Calculated properties

r2SCAN predicts that hafnium antimonide (Hf2Sb) [I4/mmm] has a Neel temperature of 84 K, a mean field temperature of 97 K and a magnon bandwidth of 312 meV.

r2SCAN gives the Mo-Cr compound Mo3Cr5 [P4/mmm] a volume of 13.0 Å³/atom.

r2SCAN predicts that ordered K0.5Na1.5S [P-4m2] has a mean lattice thermal conductivity at 300 K of 1.290 W/(m K), a lattice thermal conductivity across the c axis at 300 K of 1.362 W/(m K), a lattice thermal conductivity along the c axis at 300 K of 1.145 W/(m K) and a mean lattice thermal conductivity at 300 K with a single isotope of each element of 1.291 W/(m K).

r2SCAN with HSE06 band edges predicts that substitutional lead on the bismuth site (Pb_Bi) in SrBiO2Br [Cmcm] has a unpaired electrons (charge +1) of 0.00, a unpaired electrons (charge 0) of 1 and a unpaired electrons (charge -1) of 0.00.

r2SCAN predicts that Mg2AuZn [Cmcm] has an electrons per atom (filled shells, Au 5d) of 9.8, a band centre from the Fermi level (filled shells, Au 5d) of -5.43 eV, an electrons per atom (filled shells, Zn 3d) of 10 and a band centre from the Fermi level (filled shells, Zn 3d) of -7.78 eV.

optB88-vdW predicts that cesium sodium lead fluoride (CsNaPbF6) [P312] has an electron effective mass of 1.28 m_e.

r2SCAN gives ZnRu15Si16 [Fm-3m] a lattice constant a of 11.68 Å.

PBEsol gives tungsten nitride (WN) [Pm-3m] (+1% biaxial strain in the (001) plane) a volume of 11.6 Å³/atom. Experimentally, unstrained WN (P-6m2) has a volume of 10.23 Å³/atom (diffraction).